At the DFT (r2SCAN) level, Ru4LaSb12 (#204) shows a formation energy of -0.41 eV atom⁻¹. According to r²SCAN+D4, YSCl (Pnma) has a magnetic moment per atom of 0.00 μB per atom. According to r²SCAN+rVV10, AgAlTe2 (silver aluminium telluride) (#122) has a conduction-band effective mass of 0.15 m₀. At the r²SCAN+rVV10 level, SnPbI2 (#166) shows a volume per atom of 48.0 Å^3/atom. According to PET-MAD-S 1.6+D3(BJ) (machine-learned potential), a sheet of MoSeTe (double layer, interlayer rotation 180°, Se at the Te top site) has an adhesion energy between the two layers of 0.297 J m-2. At the DFT (PBEsol) level, Ca2SrNSb (#123) shows a volume per atom of 24.0 Å^3/atom. At the DFT (PBE) level, CaIn2SbP (P63mc) shows an elastic stiffness c44 of 22.89 GPa, a ν (Hill average) of 0.259, a v_L (polycrystal) of 3.906 km/s, a polycrystalline transverse sound velocity of 2.227 km/s and a Θ_D (elastic) of 239.3 K. According to DFT (PBE), the (100) surface of BaZrO3 (I4/mcm) (9.0 Å film) has a surface electron affinity (EA) of 2.22 eV. At the hybrid DFT (HSE06) level, CsSbO3 (#11) shows a calculated direct band gap of 4.32 eV. According to SevenNet-l3i5 (machine-learned potential), tetrataenite (FeNi) ((001) biaxial strain, ε = -1%) has a ΔE vs. the undeformed cell of 1.541 meV per atom and a ⟨σ_∥⟩ (tension positive) of -2.260 GPa. According to HSE06@PBE, ordered Ga0.75Al0.25P (#215) has a calculated bandgap of 2.27 eV. At the DFT (PBEsol) level, Be2Ge (#225) (remark: without LO-TO splitting) shows an ω_max(Γ) of 389 1/cm. According to DFT (r2SCAN), MgBa2O3 (#71) has a crystal density of 5.44 g cm⁻³, a signed distance to the hull of all other phases (positive above) of 186 meV per atom and a cohesive energy of the solid of 5.03 eV atom⁻¹. According to DFT (r2SCAN), MoSI (#216) has a signed distance to the hull of all other phases (positive above) of -3 meV per atom. According to r²SCAN+D4, BF3 (trifluoroborane) (#19) has a signed distance to the hull of all other phases (positive above) of -554 meV per atom. At the r²SCAN+rVV10 level, LuSI (#59) shows a magnetic moment per atom of 0.00 μB per atom. According to r²SCAN+rVV10, Bi2Pb2Te5 (#164) has a crystal density of 7.70 g cm⁻³, a signed distance to the hull of all other phases (positive above) of 68 meV per atom, a cohesive energy of the solid of 2.95 eV atom⁻¹ and a total DOS at the Fermi energy of 0.07 per eV per atom. Experiment gives Bi2Pb2Te5 (Pb2Bi2Se5 type, P-3m1) a density of 8.1 g/cm³ (film, from lattice parameters, electron diffraction). At the DFT (r2SCAN) level, HgCs2F4 (#139) shows a formation energy of -2.40 eV atom⁻¹. At the HSE06, on the structure from r²SCAN+rVV10 level, vacancy-ordered double perovskite cesium hexachlorohafnate shows a high-frequency dielectric constant (HSE06) of 2.83. At the r²SCAN+U level, MoAlScO6 (#60) shows a volume per atom of 10.4 Å^3/atom. At the DFT (LDA) level, Mo3YLiO8 (#156) shows a volume per atom of 11.1 Å^3/atom. At the DFT (r2SCAN) level, BaCaMg4Sb4 (P-3m1) shows a volume per atom of 30.5 Å^3/atom. According to r²SCAN+rVV10, K2TiF6 (potassium hexafluorotitanate(IV)) (#164) has a volume per atom of 13.9 Å^3/atom. Experimentally, it has a volume of 14.63 Å³/atom (diffraction). At the DFT (r2SCAN) level, TiCdCs2Se4 (#15) shows a calculated E_P at the smallest direct gap of 0.01 eV.